Within r2SCAN+rVV10, ordered AlAs0.75Sb0.25 (space group I212121, no. 24) (remark: doubtful: it includes the strain energy of another functional's geometry) is found to have a ΔHf of -0.49 eV per atom.

Within r2SCAN, MgGeN2 (space group I-42d, no. 122) (temperature: 300) is found to have a κph ∥ c (300 K, BTE, r2SCAN) of 70.86 W m⁻¹ K⁻¹ and an increase in κL from natural abundance to isotopically pure at 300 K in r2SCAN of 11.8 %.

A (110) slab of Y6Pt13Al4 (space group Im-3m, no. 229) (terminated by Y2Pt3Al2 over 2 Y) was studied in r2SCAN, where its work function Φ equals 4.20 eV.

Ca3MgAl (space group Pm-3m, no. 221) was studied in r2SCAN, where its color coordinate L* equals 76, its color coordinate a* equals 6, its CIE b* equals -1 and its C* value in CIELAB color space equals 6.

Within r2SCAN, ordered Hf0.75Zr0.25Zn2 (space group P3m1, no. 156) is found to have a Vzz at the Zr nucleus of 0.66 ×10²¹ V/m², a ηQ(Zr) of 0.00, a Zr quadrupolar coupling magnitude of 2.80 MHz and a highest Zr NQR frequency of 0.840 MHz.

Within r2SCAN+rVV10, La4GeAs2S (space group P2/m, no. 10) is found to have a plasma frequency ωp of 1.59 eV, an RMS Fermi velocity of 4.83 ×10⁵ m/s, a resistivity–mean free path product (ρλ) of 97.4 ×10⁻¹⁶ Ω m², a lowest Drude plasma frequency of 1.37 eV, a maximum plasma energy ħω_p of 1.76 eV and a resistivity scaling figure of merit ρλ for the best axis of 77.4 ×10⁻¹⁶ Ω m².

Within SCAN, ScIrCoGe (space group F-43m, no. 216) is found to have an average DOS within approximately ±0.2 eV of the Fermi level of 0.294 states/eV per atom, a Fermi velocity averaged over the Fermi surface of 5.278 10⁵ m/s, a spin polarisation of the electronic states near the Fermi level of 74.72 % and a largest on-site spin moment of 1.383 μB.

ordered Zn0.5Cd0.25Hg0.25S0.75Se0.25 (space group Pm, no. 6) (-2.4% biaxial strain in the (001) plane) was studied in GW (G₀W₀@HSE06), where its calculated E_gap equals 1.83 eV.

ordered BaSr0.5Ca3.5Zn (space group I4mm, no. 107) was studied in PBEsol, where its lowest Γ-point phonon frequency excluding acoustic modes (imaginary reported as negative) equals 35.28 cm-1.

C12H8Br2O (space group Ccc2, no. 37) was studied in r2SCAN+rVV10, where its mh* along b equals 1.2 m_e, its effective mass of holes in the c direction equals 11 m_e and its a-axis hole effective mass equals 13 m_e.

Within HSE06, ZrRh2Ni (space group P4/mmm, no. 123) is found to have a lowest Γ-point phonon frequency excluding acoustic modes (imaginary reported as negative) of 161.3 cm-1.

TeO2 (space group Fdd2, no. 43) (+2% uniaxial strain along [010]) was studied in HSE06, where its maximum first-shell O–neighbour separation r_max equals 2.129 angstrom and its strain averaged over the two transverse directions equals -0.664 %.

Within HSE06, Pb5SnS3Te3 (space group P3m1, no. 156) (-2.4% uniaxial strain along [0001]) is found to have a cell volume per atom of 29.7 Å³/atom.

Within r2SCAN, HfVInC (space group P63mc, no. 186) is found to have an average interband contribution to Im(ε) in the 800–2500 nm range of 28.

Ca2Pd12P7 (space group P-3, no. 147) was studied in r2SCAN, where its resistivity × MFP, worst axis equals 25.7 ×10⁻¹⁶ Ω m².

A magnesium-on-germanium antisite defect in MgGeTeO6 (space group P-31c, no. 163) was studied in r2SCAN with HSE06 band edges, where its number of unpaired electrons (q = -1) equals 1 and its number of unpaired electrons (q = -2) equals 0.00.

Within MS0, In2Si2O7 (space group P21/m, no. 11) (-0.75% uniaxial strain along [100]) is found to have a calculated smallest direct gap of 3.216 eV.

LaPdP (space group P-6m2) was studied in PBEsol, where its ΘD (elastic) equals 313.3 K.

As measured, AgCNS (Pnnm) has a volume of 20.16 Å³/atom (diffraction). AgCNS (space group Pnnm, no. 58) was studied in r2SCAN+D3(BJ)+SOC, where its cell volume per atom equals 19.3 Å³/atom.

BaCaFe4O7 (space group Cc) was studied in r2SCAN+U, where its energy above the hull (EAH) equals 23 meV atom⁻¹ and its theoretical density equals 4.67 g/cm3.

BiSb2S3 (space group P-3m1, no. 164) was studied in rev-vdW-DF2, where its theoretical density equals 5.78 g/cm3, its signed distance to the hull of all other phases (positive above) equals 39 meV atom⁻¹ and its N(EF) equals 0.08 per eV per atom.

Within r2SCAN, NaBa2NpO6 (space group C2/m, no. 12) is found to have an energy above the hull (EAH) of 0.0 meV atom⁻¹, a cohesive energy (E_coh) of 5.57 eV per atom, a theoretical density of 6.59 g/cm3 and a formation energy per atom including spin-orbit coupling of -2.958 eV per atom.

Ag2BeGeSe4 (space group I-4, no. 82) was studied in r2SCAN+rVV10, where its theoretical density equals 5.62 g/cm3, its signed distance to the hull of all other phases (positive above) equals 12 meV atom⁻¹ and its cohesive energy (E_coh) equals 3.53 eV per atom.

NaCl-type MnN (at 300 K) was studied in r2SCAN, where its median free path of the heat carriers equals 36 nm, its κ-weighted median phonon speed equals 4.0 km s⁻¹ and its thermal-conductivity-weighted median phonon lifetime equals 8.7 ps.